First-principles data

RPA@r2SCAN run on rhombohedral InPO₂ (R3̄m) finished: ΔEf = -1.01 eV per atom
MS2 run on Bi4As2Se3S (Cm) (remark: doubtful: it includes the strain energy of another functional's geometry) finished: ΔEf = -0.21 eV per atom
DFT-r2SCAN run on tetragonal TaVPd₁₄ (P4/mmm) finished: ΔEf = -0.24 eV per atom
DFT-r2SCAN run on orthorhombic K₃BrI₂ (Imm2) finished: ΔEf = -1.77 eV per atom
DFT-r2SCAN run on tetragonal Ta₃Au (P4/mmm) finished: ΔEf = -0.04 eV per atom
DFT-r2SCAN run on tetragonal Hf₃Tl (I4/mmm) finished: ΔEf = -0.03 eV per atom
MACE-MPA-0 (machine-learned potential) run on monoclinic Nb₂HfO₆ (C2/c) finished: ΔEf = -2.87 eV per atom
DFT-r2SCAN run on tetragonal CaScS₂F (P4/nmm) finished: ΔEf = -2.80 eV per atom
r2SCAN+rVV10 run on monoclinic TaVS₄ (P2/m) finished: ΔEf = -1.15 eV per atom
DFT-r2SCAN run on tetragonal In₂BiAs (I4̄2d) finished: ΔEf = -0.22 eV per atom
BEEF-vdW run on tetragonal Mg₃Cd₂ZnTe₆ (P4̄m2) finished: ΔEf = -0.67 eV per atom
DFT-PBEsol run on ScTiNi4 (F-43m) finished: ΔEf = -0.44 eV per atom
DFT-r2SCAN run on tetragonal Fe₄Pt₅ (I4/mmm) finished: ΔEf = -0.28 eV per atom
r2SCAN0 run on monoclinic Li₂In₂SiSe₆ (Cc) finished: ΔEf = -0.99 eV per atom
r2SCAN+rVV10 run on tetragonal CdAs₂ (cadmium diarsenide) (I4₁22) finished: ΔEf = -0.13 eV per atom [measured: formation enthalpy -23.4 kJ/mol (emf of a molten-salt cell)]
DFT (LDA) run on monoclinic MgZn₅S₅Se (Cm) (remark: doubtful: it includes the strain energy of another functional's geometry) finished: ΔEf = -0.93 eV per atom